Calculated properties

Within r2SCAN+rVV10, tetragonal Te5Tl4U [I4/m, No. 87] is found to have a site moments (U) of 2.09 μB. Within r2SCAN, rhombohedral AuO2Zn [R-3m, No. 166] is found to have an electrons per atom (filled shells, Zn 3d) of 9.9, a band centre from the Fermi level (filled shells, Zn 3d) of -4.97 eV, an electrons per atom (filled shells, Au 5d) of 9.2, a band centre from the Fermi level (filled shells, Au 5d) of -3.91 eV, an electrons per atom (filled shells, O 2p) of 5.1 and a band centre from the Fermi level (filled shells, O 2p) of -3.46 eV. monoclinic LiO6RuSr2 [P2_1/c, No. 14] was studied in r2SCAN, where its field gradient Vzz (Li) equals 0.01 ×10²¹ V/m², its field gradient Vzz (Sr) equals -1.70 ×10²¹ V/m², its field gradient's asymmetry (Sr) equals 0.01, its quadrupole coupling size (Sr) equals 12.5 MHz, its highest NQR line (Sr) equals 2.09 MHz and its field gradient Vzz (Ru) equals -0.41 ×10²¹ V/m². tetragonal Cu2LaSn2 [P4/nmm, No. 129] was studied in r2SCAN, where its states at the Fermi level per eV per atom of its element (La 5d) equals 0.53, its states at the Fermi level per eV per atom of its element (La 4f) equals 0.099, its states at the Fermi level per eV per atom of its element (Cu 3d) equals 0.11, its states at the Fermi level per eV per atom of its element (Sn 5s) equals 0.046 and its states at the Fermi level per eV per atom of its element (Sn 5p) equals 0.36. Within r2SCAN, rhombohedral Mg2Pd2Zn15 [R-3m, No. 166] is found to have an interband ε2 (0.5 eV) of 132, an interband ε2 (0.75 eV) of 108, an interband ε2 (1 eV) of 72, an interband ε2 (1.25 eV) of 59, an interband ε2 (1.5 eV) of 46 and an interband ε2 (2 eV) of 26. Within r2SCAN+rVV10, monoclinic Cr2Rb2Te6U [C2/m, No. 12] is found to have an energy above hull of 31 meV/atom, a cohesive energy of 3.59 eV/atom, a density of 5.55 g/cm³ and a formation energy with spin-orbit coupling of -0.843 eV/atom. Within PBEsol, triclinic Ag3CuHg2S8Si2 [P1, No. 1] (at 0.5 GPa) is found to have a calculated smallest direct gap of 0.516 eV. Within r2SCAN, NbCrIr6 [P-6m2] is found to have a states at Fermi level with spin-orbit coupling of 0.60 per eV per atom and a cohesive energy with spin-orbit coupling of 6.43 eV/atom. C13H6Te12 [P-1] was studied in PBEsol+D3(BJ), where its density of states within about 0.4 eV of the Fermi level equals 0.116 states/eV per atom. tetragonal As5Cu4Zr2 [I4/mmm, No. 139] was studied in r2SCAN, where its energy of formation equals -0.49 eV per atom. orthorhombic AlB4Mn3 [Pmmm, No. 47] was studied in r2SCAN, where its elastic constant (C44) equals 182 GPa, its elastic constant (C55) equals 146 GPa and its elastic constant (C66) equals 158 GPa. Within PBEsol, monoclinic As2InP2Sb3 [Cm, No. 8] is found to have a lowest optical phonon at the zone centre (negative if imaginary) of -34.34 cm⁻¹. monoclinic CN2O3Sc6 [C2/m, No. 12] was studied in r2SCAN, where its colour CIELAB (L*) equals 34, its colour CIELAB (a*) equals 36, its colour CIELAB (b*) equals -26 and its colour CIELAB (C*) equals 45. Within r2SCAN, rhombohedral F6HgSn [R-3, No. 148] is found to have an energy above hull of 0.0 meV/atom, a cohesive energy of 3.42 eV/atom, a density of 5.92 g/cm³ and a formation energy with spin-orbit coupling of -2.287 eV/atom. Within DD-RSH-CAM, Bi substituting for Sr (8-fold site) in Sr2GeO4 [P21/c] (1 in 8) is found to have a calculated widest gap near the Fermi level of 3.148 eV, a calculated gap between filled and empty levels of 3.011 eV and a net spin moment of the cell of 1 μB. Interstitial Ti in Sr6TiO8 [Fm-3m] (in the growth that favours it most) was studied in r2SCAN with HSE06 band edges (remark: further charges may be stable), where its formation energy with Fermi level in mid gap equals -3.43 eV. Within rSCAN, Heusler Co2SnTi is found to have a density of states within about 0.2 eV of the Fermi level of 0.221 states/eV per atom, a mean Fermi velocity of 4.402 10⁵ m/s, a spin polarisation near the Fermi level of 99.50 % and a largest spin moment on one atom of 1.185 μB. As measured, Co2SnTi (Fm-3m) has an ordered moment of 1.03 μB (for Co, Moment per Co). monoclinic AsMg3P [P2_1/m, No. 11] was studied in r2SCAN+rVV10, where its electrons per atom (filled shells, As 4s) equals 1.8, its band centre from the valence band top (filled shells, As 4s) equals -10.43 eV, its electrons per atom (filled shells, As 4p) equals 5.0, its band centre from the valence band top (filled shells, As 4p) equals -2.29 eV, its electrons per atom (filled shells, P 3p) equals 5.0 and its band centre from the valence band top (filled shells, P 3p) equals -1.49 eV. orthorhombic HfO4Sr2 [Pbam, No. 55] was studied in r2SCAN, where its shear modulus equals 63.0 GPa, its Young's modulus equals 161 GPa, its Poisson ratio equals 0.28, its density equals 6.68 g/cm³, its hydrostatic bulk modulus equals 121 GPa and its universal anisotropy index equals 0.46. trigonal Bi3Br7O [P3m1, No. 156] was studied in r2SCAN shifted to the HSE06 gap with spin–orbit coupling, where its refractive index at 589 nm (across c) equals 2.76 and its refractive index at 589 nm (along c) equals 2.59. Within r2SCAN+U, Rb2Nb6VCl18 [R-3] is found to have an energy of formation of -1.67 eV per atom. Within M08-SO, rhombohedral C2MgMnO6 [R-3, No. 148] (-1.5% biaxial strain in the (10-10) plane, other dimensions held) is found to have a calculated band gap of 9.14 eV. A F-on-O substitution (F_{O}) in fergusonite LaNbO4 (site 8f at 0.15 0.29 0.66) was studied in HSE06, where its transition level above valence band (+1/0) equals 4.11 eV, its transition level below conduction band (+1/0) equals 1.26 eV, its transition level above valence band (0/-1) equals 4.74 eV and its transition level below conduction band (0/-1) equals 0.63 eV. AlAs/Zn0.75Mg0.25S0.1875Se0.8125 on Ge(110) was studied in HSE06 with spin–orbit coupling, where its hole barrier from the first layer into the second equals 0.864 eV, its calculated first layer's gap equals 1.967 eV and its calculated second layer's gap equals 2.679 eV.